Calculated properties

r²SCAN+rVV10 gives ScCu2Bi2O4Se2 (space group I4/mmm) a principal component of the electric field gradient at the oxygen site of -4.60 ×10²¹ V/m², a quadrupole asymmetry parameter for oxygen of 0.99, a magnitude of C_Q(O) of 2.85 MHz, a highest nuclear quadrupole resonance frequency of oxygen of 0.754 MHz, a principal component of the electric field gradient at the selenium site of -3.49 ×10²¹ V/m² and a quadrupole asymmetry parameter for selenium of 0.00.
Experiment gives bulk ScB2 (P6/mmm) a band gap of 0 eV (a metal, no gap). HSE predicts that the (10-11) facet of AlB2-type scandium diboride (12.8 Å film) has a calculated electronic band gap of 0.0 eV.
HSE gives TaNi2Au (space group Fmmm) a B_0 of 226 GPa.
r²SCAN+rVV10 shifted to the HSE06 gap predicts that CeCa2Cl8 (space group C2/m) has a calculated E_onset − E_g of 0.19 eV, a direct absorption onset at α = 10 μm⁻¹ of 3.25 eV, an optical absorption coefficient for vertical transitions at a wavelength of 589 nm of 0.00 per μm and a maximum theoretical PV efficiency for a 0.5-micrometer-thick absorber (direct absorption only) of 13.6 %.
Measurements on SrMnO3 (4H hexagonal perovskite, P63/mmc) find a band gap of 2.5 eV (film, UV-Vis transmission). HSE predicts that SrMnO3 (space group C2221) has a calculated minimum direct band gap of 3.64 eV, a density of 5.46 g/cc and an energy relative to competing phases of -21 meV/atom.
r²SCAN gives Hf5BN4 (space group I4/m) (remark: metallic, and in good metals electrons carry most of the heat) a ratio of bulk modulus to shear modulus of 1.41, a longitudinal sound velocity of 6.12 km s⁻¹, a transverse speed of sound of 3.70 km s⁻¹, a Debye-averaged speed of sound of 4.09 km s⁻¹, a Debye temp. of 531 K and a κ_L,min of 1.4 W/(m·K).
r²SCAN predicts that cobalt arsenide sulfide (space group Pmn2_1) has a stiffness coefficient c11 of 261 GPa, a stiffness coefficient c12 of 99.3 GPa, a stiffness coefficient c13 of 45.3 GPa, a stiffness coefficient c22 of 266 GPa, a stiffness coefficient c23 of 55.7 GPa and a stiffness coefficient c33 of 347 GPa.
r²SCAN with HSE06 band edges gives V(S) in MgAg2GeS4 (space group I-4) (remark: further charges may be stable) a PL FWHM (300 K, electron capture, initial charge +2) of 0.46 eV.
r²SCAN+rVV10 predicts that K4HgBi2 (space group R-3m) has an average Bader volume of K of 27.8 Å3, an average Bader volume of Hg of 50.0 Å3 and an average Bader volume of Bi of 72.7 Å3.
r²SCAN predicts that ZnPd4Ba2Ge3 (space group P-4m2) has an unscreened Drude plasma frequency ħω_p of 4.17 eV, a lowest principal unscreened plasma frequency of 3.13 eV, a ħω of the lowest plasmon of 11.98 eV, a localised surface plasmon Q factor (−ε_1/ε_2) for 633 nm light of 0.53, a solar absorptivity of the opaque material of 38 % and a luminous transmittance of a 10 nm thick film of 41 %.
r²SCAN with spin–orbit coupling gives ZnNa2S2 (space group P2_1/c) a VB spin splitting of 0.00 meV, a k-linear spin-splitting coefficient of the valence band of 0.00 eV Å, a conduction-band spin splitting Δ_c of 0.00 meV and a spin-splitting parameter α of the conduction band of 0.00 eV Å.
r²SCAN predicts that InRhPt2 (space group P4/mmm) (remark: metallic, and in good metals electrons carry most of the heat) has a ratio of bulk modulus to shear modulus of 2.77, a longitudinal sound velocity of 4.49 km s⁻¹, a transverse speed of sound of 2.22 km s⁻¹, a Debye-averaged speed of sound of 2.49 km s⁻¹, a Debye temp. of 295 K and a κ_L,min of 0.79 W/(m·K).
r²SCAN shifted to the HSE06 gap predicts that InSbF6 (space group C2/m) has a static index of refraction (electronic only) of 1.60, an electronic part of the relative permittivity (ε_el) of 2.57, a n(589 nm) of 1.64, a long-wavelength birefringence of 0.008, a birefringence at 589 nm of 0.010 and an Abbe number (ν_d) of 23.
r²SCAN+rVV10 predicts that a film of PtGe (001) on Cu (100) has an interfacial work of separation of 2.54 J m-2, a shortest interatomic distance across the interface of 2.27 Å and a contact potential difference (CPD) of 0.167 eV.
r²SCAN+U shifted to the HSE06 gap gives PbV2O10P2 (space group P2_1/c) a direct absorption onset at α = 1 μm⁻¹ of 3.79 eV, a calculated E_onset − E_g of 0.03 eV, a direct absorption onset at α = 10 μm⁻¹ of 5.57 eV, an optical absorption coefficient for vertical transitions at a wavelength of 589 nm of 0.00 per μm and a maximum theoretical PV efficiency for a 0.5-micrometer-thick absorber (direct absorption only) of 0.3 %.
r²SCAN+rVV10 gives Sc2GeTe4 (space group C2/m) a frequency increase Δω of the highest Raman mode on a linear contraction of 1% of 6.39 cm-1.
r²SCAN gives the (10-13) facet of Fe3ZrGe2 (space group P6_3/mmc) a γ_surf of 1.7 J m-2.
r²SCAN+rVV10 gives Cs7Fe4S8 (space group Cc) a valence-band separation E_v1 − E_v2 within the VBM spin channel of 0.00 eV and a depth of the opposite-spin valence-band top below the VBM of 0.19 eV.
r²SCAN gives U2RhC2 (space group I4/mmm) a vibrational free energy at 50 K of 44 meV/atom, a vibrational free energy at 100 K of 40 meV/atom, a vibrational free energy at 200 K of 23 meV/atom, a vibrational free energy at 298 K of -3 meV/atom, a vibrational free energy at 600 K of -124 meV/atom and a vibrational free energy at 1000 K of -341 meV/atom.
r²SCAN predicts that PdTeO4 (space group Pbcn) has a convex hull distance ΔE_hull of 68 meV/atom, a cohesive energy (E_coh) of 3.70 eV per atom, a density of 6.86 g/cc and an E_form (SOC) of -0.737 eV per atom.
r²SCAN gives Pt2La3Ge4 (space group C2/m) a La 5d partial density of states at the Fermi level per eV per La atom of 0.65, a La 4f partial density of states at the Fermi level per eV per La atom of 0.095, a Pt 5d partial density of states at the Fermi level per eV per Pt atom of 0.26, a Ge 4s partial density of states at the Fermi level per eV per Ge atom of 0.027 and a Ge 4p partial density of states at the Fermi level per eV per Ge atom of 0.34.
r²SCAN gives RuPa3Sr8F44 (space group P1) a density of 4.27 g/cc, an energy relative to competing phases of 51 meV/atom and a cohesive energy (E_coh) of 4.70 eV per atom.
r²SCAN gives Rh2GeSb (space group Pmn2_1) a Rh 4d partial density of states at the Fermi level per eV per Rh atom of 0.16, a Ge 4s partial density of states at the Fermi level per eV per Ge atom of 0.019, a Ge 4p partial density of states at the Fermi level per eV per Ge atom of 0.11, a Sb 5s partial density of states at the Fermi level per eV per Sb atom of 0.021 and a Sb 5p partial density of states at the Fermi level per eV per Sb atom of 0.12.
r²SCAN predicts that SbAsN6 (space group R3) has a V/N of 12 A^3/atom.